{"compound": "LiNbO3-type O3SnZn", "space_group": "R3c, rhombohedral", "method": "DFT (PBE)", "energy of formation [eV/atom]": -1.49}
{"compound": "Po2S", "space_group": "R3m, rhombohedral", "method": "hybrid DFT (HSE06)", "calculated band gap [eV]": 1.11}
{"compound": "rock salt CTi", "space_group": "Fm-3m, cubic", "method": "DFT (PBEsol)", "density of states within about 0.2 eV of the Fermi level [states/eV per atom]": 0.149, "Drude plasma energy (mean over directions) [eV]": 3.620, "resistivity times mean free path, ρλ (mean over directions) [10⁻¹⁶ Ω m²]": 23.13}
{"compound": "B2Pd5", "space_group": "C2/c, monoclinic", "method": "r2SCAN, from the Fermi surface", "mean plasma frequency [eV]": 4.20}
{"compound": "B2 YZn", "system": "+1% biaxial strain in the (001) plane", "method": "DFT (PBEsol)", "phonon-limited resistivity at 300 K [μΩ cm]": 65.4, "expt.": "unstrained YZn (β' (ordered beta-brass type), Pm-3m): resistivity = 30 μΩ cm (single crystal, 298 K, approximate value)"}
{"compound": "Co3CrI8", "space_group": "C2/m", "method": "r2SCAN+U+rVV10", "density [g/cm³]": 5.41}
{"compound": "SnS containing 10^18.8 Tl atoms/cm³, grown at 300 °C and anion richness 0.7 (0 = anion-poor, 1 = anion-rich)", "method": "VASP (PBEsol with hybrid band edges)", "log10 of the holes per cm³": 18.80, "acceptor level [eV]": 0.00175, "log10 of the compensating charge per cm³": 12.07, "log10 of the solubility per cm³": 19.80, "supersaturation [eV]": -0.251}
{"compound": "Bi2O5Se", "space_group": "Cmc21, orthorhombic", "method": "DFT (r2SCAN)", "volume [Å³/atom]": 15.4, "expt.": "Bi2O5Se (Aem2): volume = 15.91 Å³/atom (293 K, diffraction)"}